{"compound": "rock-salt CoO", "space_group": "Fm-3m", "expt.": "density = 6.44 g/cm³ (single crystal, 298 K)", "method": "PBE+U", "mass density [g/cm³]": 6.23}
{"compound": "Cr3Al5Mn4O16", "space_group": "#3", "method": "DFT (r2SCAN)", "total magnetic moment per atom [μ_B/atom]": 0.0}
{"compound": "CdLi2Si", "space_group": "#10", "method": "DFT (r2SCAN)", "shear modulus G [GPa]": 32, "Young's modulus [GPa]": 76}
{"compound": "niobium arsenide (NbAs)", "space_group": "#109", "method": "DFT (r2SCAN)", "ΔH_f [eV per atom]": -0.8}
{"compound": "Ag3K3As2", "space_group": "#166", "method": "hybrid DFT (HSE06)", "total magnetic moment per atom [μ_B/atom]": 0.0}
{"compound": "TiNaH4", "space_group": "#174", "method": "DFT (r2SCAN)", "mass density [g/cm³]": 2.55, "energy above the convex hull of competing phases [meV/atom]": 73, "E_coh [eV per atom]": 2.81, "density of states at the Fermi level [per eV per atom]": 0.21}
{"compound": "Rb3I2", "space_group": "#166", "method": "optB86b-vdW", "IP of the freestanding monolayer [eV]": 2.67, "vacuum-level shift from one side of a freestanding layer to the other [eV]": 0.00, "calculated bulk-to-monolayer band-gap widening [eV]": 0.00, "net magnetic moment per unit area of a freestanding monolayer [μB per nm²]": 0, "exfoliation energy per unit area [meV/Å^2]": 20.8}
{"compound": "NbTeSCl2", "space_group": "#8", "method": "DFT (r2SCAN)", "exfoliation energy per unit area [meV/Å^2]": 3.4}
{"compound": "AlBN2", "space_group": "Cm", "system": "+0.8% biaxial strain in the (100) plane", "method": "DFT-PBEsol", "longest B–neighbour distance in the first coordination sphere [Å]": 1.519, "strain component in the direction normal to (100) [%]": -0.681}
{"compound": "Li2Rb2SiO4", "space_group": "#2", "method": "DFT (r2SCAN)", "ΔH_f [eV per atom]": -2.4}
{"compound": "NbLaSr2O6", "space_group": "#146", "method": "DFT (r2SCAN)", "total magnetic moment per atom [μ_B/atom]": 0.0}
{"compound": "IrU2C2", "space_group": "#139", "method": "DFT (r2SCAN)", "mass density [g/cm³]": 15.05, "energy above the convex hull of competing phases [meV/atom]": -32, "E_coh [eV per atom]": 7.12, "density of states at the Fermi level [per eV per atom]": 0.67}
{"compound": "Heusler GaTiNi2", "system": "double counting: fixed, kelvin: 600", "method": "PBEsol+DMFT at 600 K with a fixed double counting, paramagnetic", "gap in the paramagnetic DMFT spectral function [eV]": 0.0, "DMFT mass enhancement": 1.3, "Sommerfeld parameter γ per f.u. in dynamical mean-field theory (DMFT) [mJ/(mol K²)]": 10.3, "largest long-lived local moment of the paramagnet along a single axis from dynamical mean-field theory [Bohr magnetons]": 0.1, "largest unscreened (instantaneous) local moment along one axis within DMFT [Bohr magnetons]": 1.60}
{"compound": "half-Heusler SnAuMg", "space_group": "#216", "method": "DFT-PBEsol", "phonon-limited electrical resistivity at room temperature in the lowest-resistivity direction [μΩ·cm]": 7.33, "resistivity anisotropy ρ_max/ρ_min": 1.00, "phonon-limited electrical resistivity at 77 K from the Ziman formula [μΩ·cm]": 1.34, "relative temperature coefficient of the electron-phonon resistivity, d(ln ρ)/dT, at room temperature [% per K]": 0.35, "electron mean free time in the Drude model at room temperature [fs]": 15.1, "plasma frequency (PBEsol) [eV]": 6.64}
{"compound": "tellurium tetrachloride (TeCl4)", "space_group": "#141", "expt.": "TeCl4 (C2/c): density = 2.96 g/cm³ (pycnometry), cohesive energy = 2.11 eV per atom (heats of formation)", "method": "r2SCAN+rVV10", "mass density [g/cm³]": 3.66, "energy above the convex hull of competing phases [meV/atom]": 155, "E_coh [eV per atom]": 2.20}
{"compound": "CoFe5P2", "space_group": "#5", "method": "DFT (r2SCAN)", "mass density [g/cm³]": 7.36, "energy above the convex hull of competing phases [meV/atom]": 31, "E_coh [eV per atom]": 4.62, "density of states at the Fermi level [per eV per atom]": 0.57}
{"compound": "vacancy-ordered double perovskite rubidium hexachloroplatinate(IV)", "expt.": "volume = 26.82 Å³/atom (diffraction)", "method": "WC", "volume [Å^3/atom]": 27}
{"compound": "CaSrO2", "space_group": "#123", "method": "TPSS", "volume [Å^3/atom]": 16}
{"compound": "Mo2SSe3", "space_group": "#31", "system": "two-dimensional (2D) nanosheet, 2-layer slab", "method": "PET-OMAD-S+D3(BJ) (machine-learned potential)", "cleavage energy [J/m2]": 0.9}
{"compound": "SbB3O6", "space_group": "#5", "method": "r2SCAN+D4", "volume [Å^3/atom]": 11}
{"compound": "CdNaF3", "space_group": "#161", "method": "DFT (r2SCAN)", "ΔH_f [eV per atom]": -2.7}
{"compound": "AuCaP", "space_group": "#216", "method": "PET-OMAD-S (machine-learned potential)", "ΔH_f [eV per atom]": -0.6}
{"compound": "CoNaKO3", "space_group": "#63", "method": "r2SCAN+U", "ΔH_f [eV per atom]": -1.4}
{"compound": "VInP2Br2", "space_group": "#187", "system": "uniaxial [1-100] strain of -1%", "method": "PBE+D3(BJ)", "volume [Å^3/atom]": 23}
{"compound": "TiCe2B5", "space_group": "#51", "method": "DFT-PBE", "B_0 [GPa]": 134}
{"compound": "Be8Os3B6", "space_group": "#8", "method": "DFT (r2SCAN)", "ΔH_f [eV per atom]": -0.1}
{"compound": "HfZrCN", "space_group": "P4/mmm", "method": "SevenNet-0 (machine-learned potential)", "lowest optical-branch frequency at the BZ center (negative for an imaginary mode) [cm⁻¹]": 130.8}
{"compound": "2H-molybdenum ditelluride", "method": "r2SCAN+D4", "exfoliation energy per unit area [meV/Å^2]": 19.8, "IP of the freestanding monolayer [eV]": 5.04, "net magnetic moment per unit area of a freestanding monolayer [μB per nm²]": 0, "calculated minimum vertical gap of the isolated monolayer minus its band gap [eV]": 0.00, "calculated bulk-to-monolayer band-gap widening [eV]": 0.24}
{"compound": "SD-Li2PNO2", "system": "(010)-plane biaxial strain: +3%", "method": "DFT (r2SCAN)", "static k value": 7}
{"compound": "K2NaInBi2", "space_group": "Ibam", "method": "hybrid DFT (HSE06)", "calculated energy gap [eV]": 0.6}
{"compound": "InCa2F7", "space_group": "#39", "system": "metal: Ca", "method": "DFT (r2SCAN)", "reduction potential vs. Ca [V]": 2.64, "first-step Ca uptake capacity [mAh/g]": 82, "oxidative stability limit versus calcium [V]": 6.37, "Ca capacity of the first oxidation step [mAh/g]": 327}
{"compound": "NaTiNSe", "space_group": "Pmmn", "method": "r2SCAN+rVV10", "mass density [g/cm³]": 4.25, "E_coh [eV per atom]": 4.88}